Simulation summary

Task: estimate the r²SCAN result for CrCo2Ni9 (P4/mmm).
Answer: width of hyperbolic range 0.00 eV and mean interband ε2 from 800 to 2500 nm 60

Q: What does r²SCAN give for Pt₆NbTi (P4/mmm, #123)?
A: The states at Fermi level with spin-orbit coupling is 0.76 per eV per atom and the cohesive energy with spin-orbit coupling is 5.96 eV/atom.

Task: estimate the r²SCAN result for a-Ni₅₀B₃₈W₁₂ (remark: a learned potential made the glass; this method failed its lab check).
Answer: total thermal conductivity (600 K) 9.21 W/(m K)

Task: estimate the r²SCAN+rVV10 result for Bi4Te3 (R-3m).
Answer: elastic constant (C11) 72.5 GPa, elastic constant (C12) 21.9 GPa, elastic constant (C13) 22.4 GPa, elastic constant (C33) 34.6 GPa, elastic constant (C44) 22.8 GPa and elastic constant (C14) -12.4 GPa

Q: What does HSE give for ordered Cs₀.₅Rb₀.₅CuF₃ (I422, #97)?
A: The theoretical band gap is 0.00 eV.

Task: estimate the LDA result for Mg₄Hg₂S₂Te₃Se (Cm, #8) (remark: doubtful: it includes the strain energy of another functional's geometry).
Answer: formation energy -0.80 eV/atom

Task: estimate the r²SCAN with HSE06 band edges result for the point defect S(O) in BaO₂ (C2/c, #15) (remark: further charges may be stable).
Answer: zero phonon line (electron capture at charge +1) 3.56 eV, relaxation energy (electron capture at charge +1) 1.16 eV, mean phonon energy (electron capture at charge +1) 71 meV, classical barrier to nonradiative capture (electron capture at charge +1) 1.25 eV, emission peak if radiative (electron capture at charge +1) 2.41 eV and emission width at 300 K (electron capture at charge +1) 0.72 eV

Task: estimate the r²SCAN+rVV10 result for GaK₂CsBr₄ (Cmcm, #63).
Answer: energy above hull 129 meV/atom, cohesive energy 3.01 eV/atom and density 3.33 g/cm³

Q: What does HSE give for Ca on Hf's site next to Mg on Hf's site in monoclinic HfO2 (P21/c) (remark: the host may rearrange around Ca_Hf–Mg_Hf(-2))?
A: The metastable transition level above valence band (-1/-2) is 1.28 eV, the metastable transition level below conduction band (-1/-2) is 4.41 eV, the metastable transition level above valence band (-2/-3) is 2.19 eV and the metastable transition level below conduction band (-2/-3) is 3.50 eV.

Q: What does r²SCAN+rVV10 give for Bi₄Rh₃Ba₂ (Fmmm, #69)?
A: The electrons per atom (filled shells, Bi 6p) is 3.5 and the band centre from the Fermi level (filled shells, Bi 6p) is -2.90 eV.

Task: estimate the r²SCAN with HSE06 band edges result for the point defect F(S) in ordered Mg₀.₈Hg₀.₂S (R3m, #160) (under growth conditions most conducive to the defect, on the 3a site at (0, 0, 0.95)) (remark: further charges may be stable).
Answer: formation energy with Fermi level in mid gap 1.46 eV

Q: What does r²SCAN+rVV10 give for the (110) surface of Ag2SnTeSe2 (Cmc21) (ending in half a plane of Se over Ag, from the bulk band edges)?
A: The surface ionization energy is 5.41 eV.

Q: What does r²SCAN+rVV10 with HSE06 band edges give for SrN₂O₆(100) (Pa3̄) grown on MgTiO₃(101̄4) (R3̄)?
A: The valence offset (film less substrate) is -0.96 eV and the conduction offset (film less substrate) is -0.45 eV.

Q: What does r²SCAN+rVV10 give for CdBiO₂Br (P2₁/m, #11)?
A: The theoretical least direct gap is 3.26 eV and the theoretical band gap with spin-orbit coupling is 2.91 eV.
Experiment gives CdBiO2Br (alloy, I4/mmm) a band gap of 2.76 eV (nanostructure, diffuse reflectance).

Task: estimate the r²SCAN with HSE06 band edges result for Pd on InP(001) (remark: this method failed a lab check: a barrier's change between two contacts on one III–V crystal; this method failed a lab check: a barrier's change between two nitrides or other such compounds on Si or Ge).
Answer: electron barrier 0.34 eV and hole barrier 1.00 eV
Measurements on Pd on InP find a Schottky barrier for electrons of 0.41 eV (300 K, n-type; average where reported values spread) and a Schottky barrier for holes of 0.9 eV ((100) face, 300 K, p-type, chemically etched surface, C-V).

Task: estimate the r²SCAN+rVV10 result for Nb₆C₅(110) (C2/m) grown on Bi₂Se₃(0001) (R3̄m) (remark: this method failed a lab check: work of separation).
Answer: work of separation 1.91 J/m²

Task: estimate the r²SCAN result for B2 TlLa.
Answer: superconducting temperature at other mu star (0.10) 0.23 K and superconducting temperature at other mu star (0.16) 0.00 K

Q: What does r²SCAN give for Sn₃Mg₅K₂ (I4/mmm, #139) (remark: metallic, and in good metals electrons carry most of the heat)?
A: The bulk over shear modulus is 2.18, the longitudinal sound speed is 3.54 km/s, the transverse sound speed is 1.89 km/s, the mean sound speed is 2.11 km/s, the Debye temperature is 205 K and the minimum lattice thermal conductivity is 0.43 W/(m K).

Task: estimate the r²SCAN result for Bi2OSe2 (Ibam).
Answer: density 8.12 g/cm³

Q: What does r²SCAN give for ZnCu₂CaBa₂O₆ (P4/mmm, #123)?
A: The bulk over shear modulus is 2.56, the longitudinal sound speed is 5.00 km/s, the transverse sound speed is 2.53 km/s, the mean sound speed is 2.84 km/s, the Debye temperature is 340 K and the minimum lattice thermal conductivity is 0.90 W/(m K).

Task: estimate the r²SCAN result for Ca2RhSnGe (C2/m).
Answer: mean interband ε2 from 800 to 2500 nm 24

Q: What does r²SCAN give for RhDy₂Si₃ (P6₃/mmc, #194)?
A: The interband ε2 (3 eV) is 13 and the interband ε2 (5 eV) is 9.6.

Task: estimate the r²SCAN result for GaZn₃Ca₂ (Fmmm, #69).
Answer: states at the Fermi level per eV per atom of its element (Ca 3d) 0.55, states at the Fermi level per eV per atom of its element (Zn 3d) 0.008, states at the Fermi level per eV per atom of its element (Ga 4s) 0.024 and states at the Fermi level per eV per atom of its element (Ga 4p) 0.81

Q: What does r²SCAN give for Al₂GaCu₅ (I4/mmm, #139)?
A: The shear modulus is 45.4 GPa, the Young's modulus is 123 GPa, the Poisson ratio is 0.36, the density is 7.33 g/cm³, the hydrostatic bulk modulus is 142 GPa and the universal anisotropy index is 12.